Simulation summary

[DFT (r2SCAN)] Ag3AsS3 [R3c]: conduction-band effective mass parallel to the ab plane = 0.49 m_e, conduction-band effective mass along c = 0.60 m_e
[r²SCAN+rVV10] C6H3Br3N2 [Pca21]: electron effective mass along b = 1.2 m_e, conduction-band effective mass along c = 2.5 m_e, electron effective mass along [100] = 14 m_e
[r²SCAN+rVV10] β-indium monoselenide: conduction-band effective mass parallel to the ab plane = 0.15 m_e, conduction-band effective mass along c = 0.097 m_e [experiment: InSe (gamma polytype, rhombohedral, R3m): electron mass 0.138 m_e (in the basal plane, cyclotron mass measurement); InSe (gamma-rhombohedral, R3m): electron mass 0.08 m_e (along c, quoted measured value from earlier work)]
[DFT (r2SCAN)] SnTa2O6 [C2/m]: electron effective mass along b = 0.57 m_e, electron effective mass m_e* at 17° to [101] = 1.5 m_e, effective electron mass m*_e (∥ [10−1]) = 12 m_e
[r²SCAN+rVV10] Sc3SeBr4Cl3 [P3m1]: conduction-band effective mass parallel to the ab plane = 1.4 m_e
[DFT (r2SCAN)] Li3Pa2PuSe6 [C2/m]: electron effective mass along [100] = 1.5 m_e, electron effective mass along b = 1.7 m_e, conduction-band effective mass normal to the (001) plane = 20 m_e
[r²SCAN+rVV10] K4SnBr6 [R-3c]: conduction-band effective mass parallel to the ab plane = 5.9 m_e, conduction-band effective mass along c = 1.9 m_e
[r²SCAN+rVV10] C10H10MnN8O6 [P-1]: effective mass of electrons at an angle of 11° to the crystallographic a axis = 1.3 m_e, electron effective mass m_e* at 6° to [1−1−1] = 2.7 m_e, electron effective mass m_e* at 10° to [1−11] = 7.3 m_e
[r²SCAN+rVV10] Rb2Pm2HfSe6 [C2/m]: electron effective mass along b = 0.36 m_e, effective mass of electrons at an angle of 20° to the normal of the (100) plane = 0.87 m_e, electron effective mass m_e* at 13° to [10−1] = 1.9 m_e
[DFT (r2SCAN)] osmium diantimonide (OsSb2) [Pnnm]: electron effective mass along [100] = 0.51 m_e, conduction-band effective mass along c = 0.55 m_e, electron effective mass along b = 1.6 m_e
[r²SCAN+U] Fe2P2O7 [P21/c]: effective mass of electrons at an angle of 16° to the normal of the (100) plane = 12 m_e, conduction-band effective mass at 16° from the c axis = 19 m_e, electron effective mass along b = 21 m_e
[r²SCAN+rVV10] KLiCdS2 [C2/m]: electron effective mass along b = 0.23 m_e, effective electron mass m*_e (∥ [101]) = 0.34 m_e, electron effective mass m_e* at 21° to [10−1] = 0.40 m_e